Formula, Space group, System, experimental value, Method, Electronic heat capacity coefficient γ [mJ/(mol K²)]
Mn3P, "I-4, No. 82", uniaxial strain ε = +1.6% along [001], unstrained Mn3P (I-4): Sommerfeld coefficient 104 mJ/(mol K²), PBEsol+DMFT, 26.564
Ti4CoHg, "P4/mmm, No. 123", -, -, PBEsol+DMFT, 13.206
BaCo2SbAs, "I4mm, No. 107", -, -, PBEsol+DMFT, 17.385
NbPt4Se8Te2, "P3m1, No. 156", under 2 GPa pressure, -, PBEsol+DMFT, 17.37
TaVGe, "Fmmm, No. 69", -, -, PBEsol+DMFT, 8.139
NiZrGeAs, "P4/nmm, No. 129", under 4 GPa pressure, -, PBEsol+DMFT, 7.988
Cu2Sb2S5, "C2/m, No. 12", "isolated sheet, 2 layers thick", -, PBEsol+DMFT, 12.474
RhZn2Al6, "P-62m, No. 189", -, -, PBEsol+DMFT, 6.111
(10-10)-oriented CoNi3 surface, "R-3m, No. 166", slab thickness = 4.2 Å, -, PBEsol+DMFT, 121.00
NiIr2Se4, "C2/m, No. 12", "ε = -2.4% along [001], all other strain components zero", -, PBEsol+DMFT, 16.009
WMo2O8, P-3m1, +1.5% biaxial strain in the (0001) plane, -, PBEsol+DMFT, 8.50
Ni3Sn, I4/mmm, -, "Ni3Sn (P63/mmc): Sommerfeld coefficient 9 mJ/(mol K²) (from the heat capacity, on a polycrystal)", PBEsol+DMFT, 7.296
MoIrNiZn, "I-4m2, No. 119", -, -, PBEsol+DMFT, 10.732
(11-20)-oriented Ti2CoNi2Si4 surface, "P3m1, No. 156", slab thickness = 3.8 Å, -, PBEsol+DMFT, 26.559
Co2Ge, P4/nmm, "(001) surface, 11.7 Å film", -, PBEsol+DMFT, 33.81
Nb2VN3, "Amm2, No. 38", -, -, PBEsol+DMFT, 2.214
WMoRuCo, "Pmm2, No. 25", -, -, PBEsol+DMFT, 11.556
L12 VRh3, -, +0.8% equibiaxial strain in (111), -, PBEsol+DMFT, 6.584
Zr3Co2Au, "P4/mmm, No. 123", -, -, PBEsol+DMFT, 24.744
Ta3V2Ni, "Cmmm, No. 65", -, -, PBEsol+DMFT, 22.614
TaCoGe, "P6_3mc, No. 186", -, -, PBEsol+DMFT, 2.505
MoCo, "Pm-3m, No. 221", keeping the TiCo lattice, -, PBEsol+DMFT, 25.56
MoRh2Zn, "I4/mmm, No. 139", keeping the TaRh2Zn lattice, -, PBEsol+DMFT, 12.356
Ni5Ag3, "Fmmm, No. 69", uniaxial strain ε = -1.2% along [100], -, PBEsol+DMFT, 128.56
NbAg2, "P6/mmm, No. 191", +3.38% [0001]/[1-100] shear strain, -, PBEsol+DMFT, 2.400
VPd2Ni, "P4/mmm, No. 123", keeping the VPd2Au lattice, -, PBEsol+DMFT, 31.456
CoPt2Ni4, C2/m, -, -, PBEsol+DMFT, 106.40
YCo4Sn6, "I-42m, No. 121", -, -, PBEsol+DMFT, 21.84
NbCo2Ni, P4/mmm, -, -, PBEsol+DMFT, 22.112
Sr2RhZn, "R3m, No. 160", -, -, PBEsol+DMFT, 7.696
Ag5Pt4Ni, Pmmm, -, -, PBEsol+DMFT, 20.41
NiAs-type titanium monotelluride (TiTe), -, -, -, PBEsol+DMFT, 6.296